Simulation summary

[DFT (r2SCAN)] CaRuGa2 (Pnma, No. 62): volume = 18.8 Å³ per atom
[r2SCAN+rVV10 with independent particles and HSE06's gap] BaHfTe3 (Pnma, No. 62), gap: HSE06, wavelength: 248, thickness: 500: spread of the onset of absorption between polarisations = 0.75 eV, absorption coefficient at 248 nm = 91.07 per μm, limiting solar efficiency of a film 500 nm thick = 6.8 %, electronic permittivity by independent particles = 12.71
[DFT (r2SCAN)] Ba3RhC3N3 (P63/m), at 8 GPa: lattice constant a = 8.904 Å, lattice constant c = 5.586 Å, density = 5.134 g/cm³, mean distance to the nearest neighbour = 1.711 Å, shortest distance from C to its first shell of neighbours = 1.226 Å, longest distance from C to its first shell of neighbours = 1.226 Å; vs observed: Ba3RhC3N3 (P63/m) at ambient pressure: a = 9.233, c = 5.816 Å (293 K, synchrotron powder diffraction)
[DFT (r2SCAN)] Tl2YPuO6 (Fm-3m, No. 225): electron density of states mass = 28 m_e, effective density of conduction states at 300 K = 3.7e+21 per cm³, distance to the next conduction band of its spin = 0.00 eV, hole mass = 0.61 m_e, hole density of states mass = 1.6 m_e, effective density of valence states at 300 K = 5.3e+19 per cm³
[DFT (r2SCAN)] Sr2Pt3O9 (I23, No. 197), T = 300 K: frequency below which heat is carried (50%) = 42 cm-1, frequency below which heat is carried (90%) = 112 cm-1
[r2SCAN+rVV10] La2CuTe4 (P2_1, No. 4): band centre from the Fermi level (filled shells, Te 5s) = -11.52 eV, electrons per atom (filled shells, Te 5p) = 4.4, band centre from the Fermi level (filled shells, Te 5p) = -3.13 eV
[r2SCAN+rVV10] Na2Ag3Cl8 (C2/m): mean on site force constant (Na) = 27 N/m, mean on site force constant (Ag) = 118 N/m, mean on site force constant (Cl) = 56 N/m
[r2SCAN shifted to the HSE06 gap] LiTlUS3 (Cmcm, No. 63): calculated onset above band gap = 0.37 eV, onset of direct absorption at 10 per μm = 3.12 eV, direct absorption at 589 nm = 0.00 per μm, efficiency of an ideal solar cell 0.5 μm thick by direct absorption = 11.2 %
[r2SCAN+rVV10] LiBa2BiTe(10-10) surface (P6_3/mmc, No. 194): surface energy = 0.52 J/m²
[r2SCAN+rVV10 shifted to the HSE06 gap] TlPSe2S (Immm, No. 71): calculated onset above band gap = 0.06 eV, onset of direct absorption at 10 per μm = 2.89 eV, direct absorption at 589 nm = 0.96 per μm, efficiency of an ideal solar cell 0.5 μm thick by direct absorption = 21.0 %
[DFT (r2SCAN)] K2CdZn2S4 (C2/m, No. 12): electrons per atom (filled shells, K 3p) = 6.0, band centre from the valence band top (filled shells, K 3p) = -13.66 eV, electrons per atom (filled shells, Cd 4d) = 10, band centre from the valence band top (filled shells, Cd 4d) = -7.92 eV, electrons per atom (filled shells, Zn 3d) = 10, band centre from the valence band top (filled shells, Zn 3d) = -6.44 eV
[DFT (r2SCAN)] CaCu2GeSi (I4mm): wavelength (dip in reflectance) = 570 nm, reflectance (dip in reflectance) = 33 %
[r2SCAN+rVV10] amorphous Hf74La26 oxynitride with 41% N (remark: a learned potential made the glass): density = 8.77 g/cm³
[DFT (r2SCAN)] Ba2CaMg3Sn4 (P-4m2, No. 115): mean Bader charge (Ba) = 1.25 e, mean Bader charge (Ca) = 1.31 e, mean Bader charge (Mg) = 1.39 e, mean Bader charge (Sn) = -1.99 e
[MACE-MPA-0 (machine-learned potential)] Zr2WAg (P4/mmm): lowest optical phonon at the zone centre (negative if imaginary) = 97.26 cm⁻¹
[r2SCAN+SOC] TiRuRhGa (F-43m, No. 216), electron transport (remark: The undoped crystal's own electrons and holes change the coefficient by 10 μV/K or more up to 10²¹ per cm³ at 300 K, up to 10²¹ at 600 K and up to 10²¹ at 900 K, and the second set's often at heavier doping and lower temperature too. Those values hang on the overlap, and on giving electrons and holes the same relaxation time. HSE06 gives these bands a gap of 0.09 eV): Seebeck coefficient at 300 K (doping 1e+18 per cm³) = -39 μV/K, Seebeck coefficient at 300 K (doping 1e+19 per cm³) = -41 μV/K, Seebeck coefficient at 300 K (doping 1e+20 per cm³) = -57 μV/K, Seebeck coefficient at 300 K (doping 1e+21 per cm³) = -47 μV/K
[hybrid DFT (HSE06)] rhombohedral Sb (R-3m), -0.5% biaxial strain in the (11-20) plane: volume = 30.9 Å³ per atom; vs observed: unstrained Sb (R-3m): volume 29.99 Å³/atom (78 K, diffraction)
[r2SCAN+SOC] LaAu2Pt3 (Cmmm, No. 65): volume = 19.5 Å³ per atom
[hybrid DFT (HSE06)] melt-quenched amorphous Al26.6Si6.9Sc5O61.4 (remark: a learned potential made the glass): calculated gap with tail states = 5.495 eV
[DFT (r2SCAN)] Pd6AgZn (C2/m, No. 12): field gradient Vzz (Ag) = -0.48 ×10²¹ V/m², field gradient's asymmetry (Ag) = 0.52, field gradient Vzz (Zn) = 0.82 ×10²¹ V/m², field gradient's asymmetry (Zn) = 0.23, quadrupole coupling size (Zn) = 2.41 MHz, highest NQR line (Zn) = 0.716 MHz
[DFT (r2SCAN)] Cs16Rb8La8H4OF42(1-11) surface (P1, No. 1) (remark: perhaps lowered by a distortion): surface energy = 0.24 J/m²
[DFT (r2SCAN)] Hf2CSe (P63/mmc): shear modulus = 120 GPa, Young's modulus = 292 GPa, Poisson ratio = 0.21, density = 11.7 g/cm³, hydrostatic bulk modulus = 169 GPa, universal anisotropy index = 0.05
[r2SCAN+rVV10] PtInS4 (R-3m, No. 166): formation energy = -0.35 eV per atom
[r2SCAN+rVV10] CsTl2ZrBr8 (P2/m, No. 10): nearest neighbours (Zr–Br) = 2.62 Å, nearest neighbours (Br–Br) = 2.93 Å, nearest neighbours (Tl–Br) = 3.21 Å, nearest neighbours (Cs–Br) = 3.77 Å
[DFT-PBEsol] CaMg3 (P6_3/mmc, No. 194): formation energy = -0.06 eV per atom
[DFT (r2SCAN)] BiVSe2 (C2, No. 5): states at Fermi level with spin-orbit coupling = 0.22 per eV per atom
[r2SCAN+SOC] Li2ZrGeSe4 (P2/m, No. 10): valence spin splitting = 0.00 meV, valence spin splitting coefficient α = 0.00 eV Å, conduction spin splitting = 0.00 meV, conduction spin splitting coefficient α = 0.00 eV Å
[DFT (r2SCAN)] Rb3NaSi4 (P2_1/c, No. 14): formation energy = -0.12 eV per atom
[r2SCAN+rVV10] P63/mmc Pt2B(0001) on Fm-3m Mg2Si(111): shortest distance across = 2.49 Å, interface dipole = 2.48 eV
[HSE06@PBE] PbGe2Si3N8 (Pm, No. 6): calculated smallest direct gap = 2.817 eV
[DFT (r2SCAN)] Ca5ZnO6 (C2/m, No. 12): density = 3.84 g/cm³, energy above competing phases = 57 meV/atom, cohesive energy = 5.30 eV/atom
[r2SCAN+rVV10] Rh2Pd3Bi4 (I4/mmm): density = 12.19 g/cm³, energy above competing phases = 122 meV/atom, cohesive energy = 4.04 eV/atom, states at Fermi level = 0.49 per eV per atom